Calculated properties

According to r2SCAN meta-GGA, tetragonal Rh4InAl3 [P4/mmm] (biaxially strained by -3% in the (001) plane) has a density of states within about 0.2 eV of the Fermi energy of 0.268 states/eV per atom, a strain energy Es of 12.73 meV/atom and a mean biaxial stress (tension positive) of -5.879 GPa.
According to r²SCAN+U, tetragonal BaLa2Mn2O7 [I4/mmm] has a Mn local moment of 3.50 μ_B.
At the r2SCAN meta-GGA level, monoclinic Zn3V2O8 [P21/c] shows a formation enthalpy of -2.13 eV per atom.
At the r2SCAN meta-GGA level, the Mg 2p level in alpha-Mg2GeO4 (reference: magnesium, in space group 194) shows a BE relative to the VBM of 47.78 eV, a XPS chemical shift of -1.72 eV, a core-level shift excluding final-state screening of -4.19 eV and a screening contribution to the core-level shift of 2.47 eV.
At the GW (G0W0 from r²SCAN) level, rhombohedral CdGaSbS [R3m] shows a calculated smallest valence-to-conduction band separation at the same k-point of 1.03 eV, a quasi-particle pole strength at the valence band top of 0.77, a quasiparticle renormalization factor Z at the CBM of 0.79, a calculated band gap with SOC of 0.82 eV and a calculated lowest direct energy gap with spin–orbit effects of 0.82 eV.
At the HSE12 level, a substitutional fluorine impurity at the oxygen site (FO) (site 4 of 7) in triclinic Na2ZrGe2O7 [P-1] (1/14 substitution) (remark: doubtful: differences from other cells or methods may come from unequal k-meshes, smearings or other settings) shows a largest local magnetic moment (spin contribution) of 0.357 μ_B.
According to r²SCAN with HSE06 band edges, a substitutional strontium impurity at the silver site (SrAg) in triclinic Ag2Mo2O7 (2i site at (0.23, 0.73, 0.54)) (remark: further charges may be stable) has an unpaired electron number in the q = +1 state of 0.00 and an unpaired electron number in the q = 0 state of 1.
According to r²SCAN+U, TlCoFeF6 [P-1] has an energy above the ground-state hull of 18 meV/atom, a mass per unit volume of 5.04 g cm⁻³ and a formation energy per atom including spin-orbit coupling of -2.380 eV per atom.
According to r2SCAN meta-GGA, Gd3ONS2 [C2/m] has a conduction-band effective mass of 1.20 m₀.
According to r2SCAN meta-GGA, cubic LaScAgAl [F-43m] has a shortest La–Ag distance of 3.16 Å, a shortest La–Al distance of 3.16 Å and a shortest Sc–Ag distance of 3.16 Å.
According to r2SCAN meta-GGA, tetragonal ZrV2Al5 [I4/mmm] has a net magnetization of 0.00 μB/atom.
At the r2SCAN meta-GGA level, rhombohedral K3Ag3ZnF8 [R-3m] shows a valence-band hole effective mass within the ab plane of 26 m₀ and a mh* (∥ c) of 49 m₀.
At the r²SCAN+rVV10 shifted to the HSE06 gap level, hexagonal K2S2 [P-62m] shows a static index of refraction (electronic only) of 1.79, an optical permittivity ε_opt of 3.21, a refractive index at a wavelength of 589 nm of 1.84, an optical birefringence (λ → ∞) of 0.258, a Δn(589 nm) of 0.289 and an Abbe number of 23.
At the r2SCAN meta-GGA level, rhombohedral Ag3AuS2 [R32] (remark: without LO-TO splitting) shows a highest-frequency Γ mode without LO–TO splitting of 341 cm⁻¹.
At the r2SCAN meta-GGA level, a substitutional palladium impurity at the platinum site (PdPt) in cubic LaPt4Ag [F-43m] (1/16 substitution) shows an a-axis length of 7.635 Å, an average distance from the impurity site to the 6 nearest atoms of 2.708 Å and a relative change in volume per atom of -0.082 %.
According to r2SCAN meta-GGA, monoclinic Ca2Pd3O8 [C2/m] (at a temperature of 600 K) has a cubic-to-harmonic force ratio in percent at classical thermal displacements of 20, a Γ_4ph as a percentage of Γ_total for heat-carrying phonons of 7 and a percentage contribution of tunneling to thermal conductivity of 4.
According to r2SCAN meta-GGA, tetragonal Ca4BiPO [I4mm] has a band gap pressure coefficient of -21.8 meV/GPa, a calculated hydrostatic deformation potential of the gap (dE_g/dlnV) of 1.15 eV, a calculated derivative of the smallest direct gap with respect to ln V of 0.84 eV and a bulk modulus (K) of 52.6 GPa.
According to HSE06 hybrid DFT, trigonal MgB4ON4 [P3m1] has a calculated band gap of 5.50 eV.
At the RPBE level, the (010) surface of LaOs2Si [Cmcm] (remark: on the La side of (010), next to La and Os) shows a DFT-RPBE N2 dissociation barrier relative to the adsorbed molecule of 0.58 eV and a dissociative chemisorption energy of N2 with fragments on neighbouring sites at the RPBE level of -1.37 eV.
According to r²SCAN+U+rVV10, triclinic MoOSeCl7 [P-1] has a m*_DOS (electrons) of 12 m₀, an electron effective density of states (Nc) at 300 K of 1e+21 per cm³, a separation between the lowest conduction band and the next one of the same spin of 0.02 eV, an effective mass of a hole (m*h) of 20 m₀, a hole density-of-states effective mass of 13 m₀ and a Nv at 300 K of 1.2e+21 per cm³.
At the r2SCAN meta-GGA level, orthorhombic Y5Fe2S2 [Cmcm] shows a net magnetization of 0.00 μB/atom.
At the r2SCAN meta-GGA level, trigonal Ti4Ga2CN [P-3m1] shows a 400–700 nm absorption cross section per volume of a sphere in water in the small-particle limit of 14 μm²/μm³ and a 700–1350 nm absorption cross section per volume of a sphere in water in the small-particle limit of 4.9 μm²/μm³.
At the r2SCAN meta-GGA level, orthorhombic Y3Co4 [Immm] shows a B0 of 85 GPa.
At the optB86b-vdW level, NiPS3 [C2/m] shows a formation enthalpy of -0.28 eV per atom.
At the r2SCAN meta-GGA level, the monoclinic Cs2RbAg (100) surface [P21/m] shows a vacuum work function of 1.82 eV.
At the r2SCAN meta-GGA level, hexagonal Co7Rh [P-6m2] shows a Co 3d electron count per atom (filled states) of 7.7, a cobalt 3d band centre (filled states only, Fermi level at zero) of -2.67 eV, a Rh 4d electron count per atom (filled states) of 8.4 and a rhodium 4d band centre (filled states only, Fermi level at zero) of -3.28 eV.
At the r²SCAN+rVV10 level, amorphous Ti49Hf28Ta23 oxide (remark: a learned potential made the glass) shows a constant-volume specific heat (harmonic approximation, 100 K) of 0.150 J/g·K, a constant-volume specific heat (harmonic approximation, 150 K) of 0.232 J/g·K, a constant-volume specific heat (harmonic approximation, 200 K) of 0.298 J/g·K, a constant-volume specific heat (harmonic approximation, 250 K) of 0.347 J/g·K, a constant-volume specific heat (harmonic approximation, 300 K) of 0.384 J/g·K and a constant-volume specific heat (harmonic approximation, 400 K) of 0.432 J/g·K.
At the r²SCAN+rVV10 with HSE06 band edges level, a substitutional carbon impurity at the oxygen site (C_O) in monoclinic V2O3(SeO3)2 [P21/c] (Wyck. 4e, frac. coords [0.06, 0.54, 0.84]) (remark: further charges may be stable) shows a 0–0 transition energy for hole capture starting from charge state +1 of 2.20 eV, a Franck–Condon shift for hole capture at charge +1 of 0.66 eV, a ⟨ħω⟩ (h⁺ capture, initial q = +1) of 84 meV, a lower bound on the Huang–Rhys factor S for hole capture in charge state +1 of 7.9, a classical activation barrier to radiationless hole capture at a centre of charge +1 of 0.89 eV and a peak emission energy Eem for hole capture at charge +1 (if radiative) of 1.54 eV.
At the r²SCAN+rVV10 level, monoclinic C6H18N2O6S2Zn [C2/c] shows a volume of 9.3 Å³/atom. Experimentally, C6H18N2O6S2Zn (C2/c) has a volume of 9.85 Å³/atom (296 K, diffraction).
According to r2SCAN meta-GGA, the monoclinic Pt2Ge5 (40-1) surface [C2/c] (remark: perhaps lowered by a distortion) has a surface energy σ of 0.70 J/m^2.
At the HSE06 hybrid DFT level, hexagonal CsVCl3 [P63/mmc] shows a calculated band gap of 4.36 eV.
At the r2SCAN meta-GGA level, tetragonal YPuO4 [P4/mmm] shows a Pu local moment of 2.92 μ_B and an O local moment of -0.06 μ_B.